r²SCAN+rVV10 run on Rb₃Pr₂SmSe₆ in C2/m finished: average volume per atom = 32.3 A^3/atom
PBEsol run on CSi11 in Pmm2 finished: average volume per atom = 18.1 A^3/atom
r²SCAN+rVV10 run on C₁₂H₈FeN₂ in P2₁/m finished: average volume per atom = 9.8 A^3/atom; vs lab value: volume = 10.34 Å³/atom (120 K, diffraction)
r²SCAN run on Ru₂BC in P6̄m2, 3/3 superlattice finished: average volume per atom = 10.0 A^3/atom
r²SCAN run on Sc2HfNiCu2Al3 in Amm2 finished: average volume per atom = 16.1 A^3/atom
r²SCAN run on Ti₃Se in Cmcm finished: average volume per atom = 16.3 A^3/atom
LDA run on SrCd₆As₂ in P4/mmm, at a pressure of 3 GPa finished: average volume per atom = 20.9 A^3/atom
r²SCAN run on ScPt₂In₇ in I4/mmm finished: average volume per atom = 22.5 A^3/atom
PBEsol run on Zn₄OTe₂S in P4̄2m finished: average volume per atom = 21.0 A^3/atom
HISS run on AgHfNbO₅ in C2/c finished: average volume per atom = 15.7 A^3/atom
PBEsol run on ordered CoPSe₀.₇₅S₀.₂₅ in R3 finished: average volume per atom = 13.7 A^3/atom
r²SCAN run on Er₂SbSe in R3̄m (remark: doubtful: the cells may be in different spin or electronic states, so their differences needn't come from the stated change) finished: average volume per atom = 27.9 A^3/atom
PET-OMat-S (machine-learned potential) run on HfZr4N5 in I4/mmm, +2.25% biaxial strain in the (110) plane finished: average volume per atom = 12.5 A^3/atom
PET-MAD-S 1.6 (machine-learned potential) run on MoNbCSn in P3̄m1 finished: average volume per atom = 15.3 A^3/atom
r²SCAN+D3(BJ)-ATM run on FeB-type TiSi in Pnma finished: average volume per atom = 14.6 A^3/atom
r²SCAN run on Nb₃Ge₅ in P4̄n2 finished: average volume per atom = 17.7 A^3/atom